DFT results

crystal  symmetry  system  method  remark  result  expt.
Y3CuAl3Sn2  P-62m  -  r2SCAN  -  unscreened intraband plasma energy 3.63 eV; smallest principal Drude plasma energy ħω_p 3.26 eV; ħω of the lowest plasmon 14.13 eV; solar absorptance α_s (opaque) 45 %; visible transmittance T_vis at a film thickness of 10 nm 19 %; bandwidth of hyperbolic dispersion 0.00 eV  -
TiCoNiIr  Pmmm  (1 1 1) face, top layer TiCoNiIr, then TiCoNiIr  r2SCAN  -  site-projected magnetic moment of the outermost Co atoms 1.83 μB; site-projected magnetic moment of the outermost Ti atoms 0.34 μB  -
C7H9N  C2/c  -  r²SCAN+rVV10  -  CB effective mass m_e* at 15° from the a* direction 1.2 mₑ; effective electron mass in the b direction 1.5 mₑ; m_e* (15° from [001]) 3.8 mₑ  -
TaW4Mo3  Pmmm  -  r2SCAN  -  5d orbital population per Ta atom (occupied states) 4.0; occupied Ta 5d band centre relative to E_F -2.68 eV; 5d orbital population per W atom (occupied states) 4.9; occupied W 5d band centre relative to E_F -2.87 eV; 4d orbital population per Mo atom (occupied states) 5.2; occupied Mo 4d band centre relative to E_F -2.97 eV  -
K2S2O8  P-1  -  HSE06  -  calculated energy gap 6.33 eV  -
Tl2Ag2US4  C2/m  -  HSE06  -  calculated energy gap 1.84 eV  -
TaMoC  C2/m  -  r2SCAN  -  atomic volume 13.2 Å3/atom  -
LiCa2PuO6  P21/c  -  r2SCAN  -  net magnetization 0.10 μB/atom  -
Mn3PdO8  R-3m  -  r²SCAN+U+rVV10  -  effective mass of conduction electrons within the a–b plane 0.90 mₑ; m_e* along c 1.9 mₑ  -
Ba2SiSe4  P21/m  -  r²SCAN+rVV10  -  pressure coefficient dω/dp of the highest optical phonon 7.3 cm-1/GPa; mode gamma of the highest-energy phonon 0.52; minimum Grüneisen coefficient of vibrational modes with wavenumbers of at least 50 cm-1 0.1; bulk modulus B 31 GPa  -
Cs2RbPdO2  Pnnm  -  r²SCAN+rVV10  -  energy separation to the next valence band of the same spin 0.00 eV  -
PdAs4  P21/c  -  r2SCAN  -  stiffness matrix element C46 2.5 GPa  -
LaCuTeS  P21/c  electrons as charge carriers  HSE06+SOC  -  Seebeck coefficient (1e+18 cm⁻³ doping, 900 K) -518 μV K⁻¹; Seebeck coefficient (1e+19 cm⁻³ doping, 900 K) -371 μV K⁻¹; Seebeck coefficient (1e+20 cm⁻³ doping, 900 K) -187 μV K⁻¹; Seebeck coefficient (1e+21 cm⁻³ doping, 900 K) -53 μV K⁻¹  -
BeMn2F6  C2/c  -  r²SCAN+U  -  ΔE_f -3.10 eV atom⁻¹  -
VReSe3Te  Pm  -  r²SCAN+D3(BJ)  -  ΔE_f -0.51 eV atom⁻¹  -
GdCl3  Cmcm  -  r²SCAN+rVV10  -  electron m* (∥ a) 32 mₑ  -
FeB-type TiSi  Pnma  isolated La impurity  r2SCAN  it replaces Ti  ΔH_soln (at solute saturation) 3.38 eV; solute relaxation volume 21.8 Å³ per solute atom  -
a-Fe-B-W (34 at.% B and 5 at.% W, balance Fe)  -  -  r2SCAN  a learned potential made the glass; this method failed its lab check  lattice thermal conductivity at 300 K 0.74 W/(m K)  -
Ca2Hf5O12  P-1  -  HSE06  -  atomic volume 12.5 Å3/atom  -
Ba3Pd2O7  I4/mmm  -  r2SCAN  -  bulk modulus K 117 GPa  -
t-Na3SbS4  -  -  r²SCANh  -  atomic volume 23.3 Å3/atom  volume = 23.39 Å³/atom (diffraction)
Sc2IrCo  Fm-3m  (1 1 0) face, slab thickness = 6.7 Å  HSE06  doubtful: it includes the strain energy of another functional's geometry  surface energy γ 1.92 J/m2  -
Mg3Pd  Pnma  -  r2SCAN  -  electronic density of states at the Fermi level N(E_F) 0.40 per eV per atom  -
RbTlGa2F8  I-4  -  r²SCAN shifted to the HSE06 gap  -  long-wavelength limit of the optical refractive index n_∞ 1.51; high-frequency dielectric constant 2.27; real part of the complex refractive index at 589 nm 1.52; optical birefringence (λ → ∞) 0.004; birefringence (λ = 589 nm) 0.004; V_d 48  -